Computed values

Formula; Space group; System; Method; Result; experiment
Fr2NaYbI6; Fm-3m, #225; -; r²SCAN+rVV10; "states at the Fermi level per eV per atom of its element (Yb 5d) 0.008; states at the Fermi level per eV per atom of its element (Yb 4f) 2.91; states at the Fermi level per eV per atom of its element (I 5p) 0.66"; -
AlSi8As; R3m; -; r²SCAN+rVV10; "lattice thermal conductivity along a at 300 K by the Boltzmann equation in r2SCAN 70.86 W/(m K); lattice thermal conductivity along b at 300 K by the Boltzmann equation in r2SCAN 70.86 W/(m K); lattice thermal conductivity along c at 300 K by the Boltzmann equation in r2SCAN 28.94 W/(m K); free path beyond which half of the heat is carried at 300 K by the Boltzmann equation in r2SCAN 172.9 nm; mean lattice thermal conductivity with one isotope of each element at 300 K by the Boltzmann equation in r2SCAN 59.22 W/(m K); share of the heat-carrying phonons' scattering that is by four-phonon collisions at 300 K by the Boltzmann equation in r2SCAN 8.0 %"; -
gallium niobate; C2/m, #12; -0.75% axial strain in the [100] direction; PBEsol; volume 12.4 Å³/atom; unstrained GaNbO4 (C2): volume = 12.59 Å³/atom (diffraction)
rutile vanadium dioxide; P42/mnm, #136; -; PBEsol; "density of states within about 0.2 eV of the Fermi level 0.503 states/eV per atom; spin polarisation near the Fermi level 83.12 %; largest spin moment on one atom 0.801 μB"; -
Ni2InSe3; P-3m1, #164; -; r2SCAN; volume 19.0 Å³/atom; -
wolframite-type scandium tantalate; -; Zr(Sc); r²SCAN with HSE06 band edges; "unpaired electrons (charge +1) 0.00; unpaired electrons (charge 0) 1"; -
C24H32O5; P1; -; r²SCAN+rVV10; "mean Bader basin volume (C) 9.4 Å³; mean Bader basin volume (H) 6.6 Å³; mean Bader basin volume (O) 15.0 Å³"; -
CrB-type YGe; Cmcm; -; HSE06; volume 22.6 Å³/atom; -